Laboratory data

| formula | cell volume V [Å³], experimental |
|---|---|
| CrCuS2 (R3m, hexagonal axes, Z = 3, synchrotron powder diffraction) | 196.1 |
| BaNb7O9 (P4/mmm, 17 atoms per cell, X-ray diffraction) | 218.7 |